- rhombohedral Cs₂K₂ZnBi₂ (space group R-3m, rhombohedral): r2SCAN+rVV10 shifted to the HSE06 gap calculated onset above band gap 0.62 eV, onset of direct absorption at 10 per μm 2.19 eV, direct absorption at 589 nm 7.0 per μm, efficiency of an ideal solar cell 0.5 μm thick by direct absorption 17.8 %
- orthorhombic ScVO₃ (space group Pnma, orthorhombic): r2SCAN+U shifted to the HSE06 gap refractive index at long wavelengths 2.25, electronic permittivity 5.06, refractive index at 589 nm 2.39, birefringence at long wavelengths 0.294, birefringence at 589 nm 0.436, onset of direct absorption at 1 per μm 2.75 eV
- orthorhombic YTi₂ (space group Cmcm, orthorhombic): r2SCAN interband ε2 (3 eV) 14, interband ε2 (5 eV) 6.4
- C8H20Cu4N2O18P4 (space group P-1): HSE06 sizes of the largest moments within atomic spheres (Cu) 0.81 μB
- CuCd3O4 (space group Pmma): r2SCAN+U largest atomic moment 0.63 μB, magnetisation 0.00 T, lead of parallel spins over the best other order -7 meV per magnetic atom
- monoclinic InSbS (space group C2/m, monoclinic): GW (G₀W₀@r2SCAN) calculated least direct gap 2.08 eV, quasiparticle weight at valence top 0.77, quasiparticle weight at conduction bottom 0.79, calculated band gap with spin-orbit coupling 1.59 eV, calculated least direct gap with spin-orbit coupling 1.95 eV
- I-42d ZnSnSb2(100) on F-43m AgI(100), fit 2: r2SCAN+rVV10 work of separation 0.68 J/m², shortest distance across 2.66 Å
- C10H6O6 (space group C2/c), at 3 GPa: r2SCAN+D3(BJ) volume 8.6 Å³/atom; vs experimental value: C10H6O6 (C2/c) at ambient pressure: volume 10.47 Å³/atom (296 K, diffraction)
- HfFeGe (space group P4/nmm): r2SCAN + SOC spin magnetisation 0.62 T
- CaAg4Sn12 (space group Im-3): r2SCAN mean Bader basin volume (Ca) 17.9 Å³, mean Bader basin volume (Ag) 22.5 Å³, mean Bader basin volume (Sn) 28.7 Å³
- tetragonal BaBe₂N₂ (space group I4/mcm, tetragonal): r2SCAN electronic permittivity 5.08, ionic permittivity 9.22, refractive index 2.25, birefringence 0.075, reflectance below the gap 0.148, electronic polarisability 9.24 Å³ per formula unit
- triclinic C₂₂H₂₈N₂O₄ (space group P-1, triclinic): r2SCAN+rVV10 formation energy -0.19 eV/atom
- monoclinic Zr₂NiSn (space group P2₁/m, monoclinic): r2SCAN permittivity at 633 nm (ε1) 2.5, permittivity at 633 nm (ε2) 13
- orthorhombic ScFe₁₀Si₂ (space group Immm, orthorhombic): r2SCAN net magnetic moment 1.81 μB/atom
- hexagonal Hf₄AuC₂As (space group P-6m2, hexagonal): r2SCAN volume 16.1 Å³/atom
- monoclinic Na₂SnO₃ (space group C2/c, monoclinic), negative charge carriers (e⁻): r2SCAN + SOC highest power factor over relaxation time (300 K) 2.4 ×10¹⁰ W/(m K² s), highest power factor over relaxation time (600 K) 6.8 ×10¹⁰ W/(m K² s), highest power factor over relaxation time (900 K) 12 ×10¹⁰ W/(m K² s)
- Li3Zn2SbO6 (space group C2/m), holes: r2SCAN + SOC highest power factor over relaxation time (300 K) 24 ×10¹⁰ W/(m K² s), highest power factor over relaxation time (600 K) 42 ×10¹⁰ W/(m K² s), highest power factor over relaxation time (900 K) 48 ×10¹⁰ W/(m K² s)
- Pd2ZrSi (space group Cmcm): r2SCAN mean interband ε2 from 800 to 2500 nm 26
- triclinic Al₄As₂Se₃ (space group P1, triclinic): r2SCAN+rVV10 net magnetic moment 0.00 μB/atom
- orthorhombic HfZrNi (space group Ima2, orthorhombic): r2SCAN field gradient Vzz (Hf) -18.0 ×10²¹ V/m², field gradient's asymmetry (Hf) 0.60, quadrupole coupling size (Hf) 1464 MHz, highest NQR line (Hf) 302 MHz, field gradient Vzz (Zr) -7.47 ×10²¹ V/m², field gradient's asymmetry (Zr) 0.64
- orthorhombic AgGa (space group Pnma, orthorhombic): r2SCAN nearest neighbours (Ag–Ga) 2.72 Å
- rhombohedral Eu₂GdOsO₆ (space group R-3, rhombohedral): HSE06 calculated band gap 0.37 eV
- tetragonal BaMn₂Bi₂ (space group I4/mmm, tetragonal), at T = 300 K: r2SCAN+rVV10 lattice thermal conductivity (a) 1.9 W/(m K), lattice thermal conductivity (b) 1.9 W/(m K), lattice thermal conductivity (c) 1.1 W/(m K)
- monoclinic Tl₂InUS₄ (space group P2/m, monoclinic): r2SCAN+rVV10 plasma frequency 1.93 eV, rms Fermi velocity 3.96 ×10⁵ m/s, resistivity times mean free path 56.5 ×10⁻¹⁶ Ω m², lowest plasma frequency 1.27 eV, highest plasma frequency 2.38 eV, resistivity times mean free path along best axis 35.5 ×10⁻¹⁶ Ω m²
- CsIn2TiI6 (space group Cm): r2SCAN+U+rVV10 largest spin moment within a sphere 0.95 μB
- triclinic C₁₀H₂₁ClCuN₃Si (space group P-1, triclinic): r2SCAN+rVV10 calculated least direct gap 3.79 eV
- CrPt6Sb (space group P4/mmm): r2SCAN shear modulus 53.5 GPa, Young's modulus 149 GPa, Poisson ratio 0.39, density 17.7 g/cm³, hydrostatic bulk modulus 219 GPa, universal anisotropy index 0.31
- monoclinic La₂AuP₂O (space group C2/m, monoclinic): MACE-MPA-0 (machine-learned potential) formation energy -1.83 eV/atom
- cubic VFe₃ (space group Fm-3m, cubic): r2SCAN + SOC orbital moments (spins along a, V) -0.026 μB
- orthorhombic Hf₂Sb₂S₇ (space group Imm2, orthorhombic): r2SCAN+rVV10 mean Bader charge (Hf) 2.19 e, mean Bader charge (Sb) 1.21 e, mean Bader charge (S) -0.97 e
- SrMg3GeN4 (space group I41/a): r2SCAN hole mass (in the ab plane) 2.7 m_e, hole mass (along c) 2.9 m_e
- orthorhombic Ni₄B₃: r2SCAN rms displacement at 298 K (Ni, a) 0.063 Å, rms displacement at 298 K (Ni, b) 0.066 Å, rms displacement at 298 K (Ni, c) 0.064 Å, rms displacement at 298 K (B, a) 0.076 Å, rms displacement at 298 K (B, b) 0.066 Å, rms displacement at 298 K (B, c) 0.072 Å